Calculated properties

We ran PW91 on osmium diselenide (OsSe<sub>2</sub>) (P4<sub>2</sub>/mnm) and found that its cell volume per atom is 20.9 Å³ per atom. Experimentally, OsSe2 (Pa-3) has a volume of 17.52 Å³/atom (diffraction).